Computed values

| crystal | symmetry | case | functional | remark | result | experimental value |
|---|---|---|---|---|---|---|
| Co₃Ni | Pmm2, no. 25 | - | r²SCAN | - | optical absorption per unit volume of a small spherical particle in water between 400 and 700 nm 10 μm²/μm³; optical absorption per unit volume of a small spherical particle in water between 700 and 1350 nm 3.7 μm²/μm³ | - |
| CoHfSnO₆ | P6₃22, no. 182 | - | r2SCAN+U+rVV10 | - | largest local moment 0.92 Bohr magnetons; magnetisation μ_0M 0.00 T; ferromagnetic stabilization energy relative to the lowest competing magnetic order -2 meV per magnetic atom | - |
| Pr₅C₂Cl₉ | P-1, no. 2 | - | r²SCAN | - | elastic stiffness C44 15.0 GPa; elastic stiffness C55 13.7 GPa; elastic stiffness C66 18.5 GPa; elastic stiffness C14 2.0 GPa; elastic stiffness C15 -0.7 GPa; elastic stiffness C16 4.0 GPa | - |
| LaNiAs2 | I-4m2 | - | r²SCAN | - | modulus of elasticity in shear 60 GPa; modulus of elasticity 149 GPa | - |
| a-LaTaO₄/gallium nitride | - | - | r2SCAN with hybrid band edges | a learned potential made the glass | valence band offset (barrier for holes) 0.96 eV | - |
| In₃Al₃P₂Sb₄ | P1, no. 1 | neutral phosphorus monovacancy (next to 2 Al and 2 In), 24-atom cell, from the pure elements | PET-OMat-S (machine-learned potential) | - | E_form 2.29 eV | - |
| W₂MoSi₂ | P4/mbm, no. 127 | - | BEEF-vdW | doubtful | density of states within about 0.2 eV of the Fermi energy 0.536 states/eV per atom | - |
| Ba3ZnSe4 | R-3c | -0.8% uniaxial strain along [0001] | SevenNet-0+D3(BJ) (machine-learned potential) | - | atomic volume 32.0 Å³/atom | - |
| CsGdSiS₄ | P2₁2₁2₁, no. 19 | - | r2SCAN+rVV10 | - | average vibrational frequency of the cesium atoms 56 cm-1; average vibrational frequency of the gadolinium atoms 101 cm-1; average vibrational frequency of the silicon atoms 402 cm-1; average vibrational frequency of the sulfur atoms 242 cm-1 | - |
| CaLaAu₂Zn₂ | P-3m1, no. 164 | - | r²SCAN | - | real part of the dielectric function at 633 nm -7.9; imaginary part of the dielectric constant at a wavelength of 633 nm 11 | - |
| Hf(CN₂)₂ | Pbcn, no. 60 | - | r²SCAN | - | atomic volume 16.1 Å³/atom | - |
| Cs2AgTaS4 | Fddd | - | r2SCAN+rVV10 | - | EFG V_zz (Cs) 2.37 ×10²¹ V/m²; EFG asymmetry parameter η at the Cs site 0.14; Cs quadrupolar coupling constant C_Q (absolute value) 0.196 MHz; highest Cs NQR frequency 0.042 MHz; EFG V_zz (Ag) -5.17 ×10²¹ V/m²; EFG asymmetry parameter η at the Ag site 0.20 | - |
| Sc₂Ni₃Pt₃ | Pmmm, no. 47 | - | r²SCAN | - | bulk elastic modulus 188 GPa | - |
| BiSc3S6 | P21/m | - | HSE06 with spin–orbit coupling | - | S (undoped, τ ∝ 1/DOS, 900 K) 562 μV K⁻¹ | - |
| Nb2Mo2CN3 | P2/m | (110) surface, 7.6 Å film | r²SCAN | - | surface energy per unit area 2.44 J/m² | - |
| amorphous 66.7Al₂O₃-18.5B₂O₃-14.8TiO₂ (mol%) | - | - | r²SCAN | a learned potential made the glass | static relative permittivity 8.309 | - |
| Ba₂PtNiS₆ | Fm-3m, no. 225 | at 3 GPa | HSE06 | - | calculated band-gap energy 0.00 eV | - |
| CaCd2Br6 | C2/m | - | r2SCAN+rVV10 shifted to the HSE06 gap | - | photon energy at which the direct absorption coefficient reaches 1 μm⁻¹ 4.36 eV; calculated absorption edge offset above E_g 0.18 eV; photon energy at which the direct absorption coefficient reaches 10 μm⁻¹ 5.09 eV; direct absorption coefficient at 589 nm 0.00 per μm; ideal solar cell efficiency η (thickness L = 0.5 μm, direct absorption) 0.0 % | - |
| TaMnPt2 | Pmmm | - | r2SCAN with spin–orbit coupling | - | magnetocrystalline anisotropy constant 1.55 MJ/m³ | - |
| Pb0.889Mg0.111Se | Fm-3m | random alloy | r2SCAN+rVV10 | - | mixing enthalpy 19.9 meV/atom; regular-solution coefficient of the mixing energy 0.404 eV per shared site; crystal density 7.86 g/cc; excess volume relative to Vegard's law 0.7 % | - |
| Nd₂H₂SeS | P-3m1, no. 164 | - | HSE06 | 4f levels left out | calculated minimum direct energy gap 2.76 eV | - |
| Ta₇B₂C₆ | P6₃/mmc, no. 194 | - | r²SCAN | - | magnetic moment 0.00 μ_B/atom | - |
| Cu₂As₂Se₅ | C2/m, no. 12 | - | r2SCAN+rVV10 | - | optical absorption per unit volume of a small spherical particle in water between 400 and 700 nm 13 μm²/μm³; optical absorption per unit volume of a small spherical particle in water between 700 and 1350 nm 7.0 μm²/μm³ | - |
| HgAl2Te4 | I-4 | - | r2SCAN+rVV10 shifted to the HSE06 gap | - | n_∞ 2.85; optical permittivity ε_opt 8.15; index of refraction at 589 nm 3.34; birefringence in the long-wavelength limit 0.040; optical anisotropy Δn (589 nm) 0.055; photon energy at which the direct absorption coefficient reaches 1 μm⁻¹ 2.02 eV | - |
| stillwellite-type BaBPO₅ | - | electrons as charge carriers | HSE06 with spin–orbit coupling | - | (PF/τ)_max (300 K) 2.9 ×10¹⁰ W/(m K² s); (PF/τ)_max (600 K) 7.9 ×10¹⁰ W/(m K² s); (PF/τ)_max (900 K) 13 ×10¹⁰ W/(m K² s) | - |
| Cs₄PbO₃ | P2₁, no. 4 | - | r2SCAN+rVV10 | - | energy separation between the two highest valence bands 0.00 eV | - |
| CrO(PO₄) | Pnma, no. 62 | - | r2SCAN+U | - | modulus of elasticity in shear 32.8 GPa; modulus of elasticity 77.1 GPa; Poisson ratio (ν) 0.18; crystal density 3.22 g/cc; inverse volume compressibility 30.5 GPa; universal elastic anisotropy index 1.7 | - |
| SrLaGa₃ | Cmcm, no. 63 | - | r²SCAN | - | PDOS(E_F) of strontium 4d orbitals per eV per atom of Sr 0.46; PDOS(E_F) of lanthanum 5d orbitals per eV per atom of La 0.88; PDOS(E_F) of lanthanum 4f orbitals per eV per atom of La 0.065; PDOS(E_F) of gallium 4s orbitals per eV per atom of Ga 0.010; PDOS(E_F) of gallium 4p orbitals per eV per atom of Ga 0.35 | - |
| RbSm₂CuSe₄ | Cmcm, no. 63 | - | HSE06 with independent particles, at long wavelengths | - | zero-frequency IPA birefringence from the HSE06 band structure 0.096; long-wavelength refractive index (HSE06-IPA) 2.45 | - |
| NaCu3V4O12 | Im-3 | - | r²SCAN | - | density of states within about 0.4 eV of the Fermi energy 0.360 states/eV per atom | - |
| TiMo₂ | Cmmm, no. 65 | - | r²SCAN | - | mean formation energy of a set of vacancies 2.93 eV | - |
| 2H-CuFeO2 | P63/mmc | - | r²SCAN | - | largest local moment 3.86 Bohr magnetons; magnetisation μ_0M 0.00 T; ferromagnetic stabilization energy relative to the lowest competing magnetic order -36 meV per magnetic atom | CuFeO2 (delafossite, rhombohedral, R-3m): saturation moment per atom = 1.25 μB (powder, in a saturating field, 8 K, pulsed-field magnetization); CuFeO2 (R-3m): ordered moment = 4.4 μB (for Fe, by neutron diffraction) |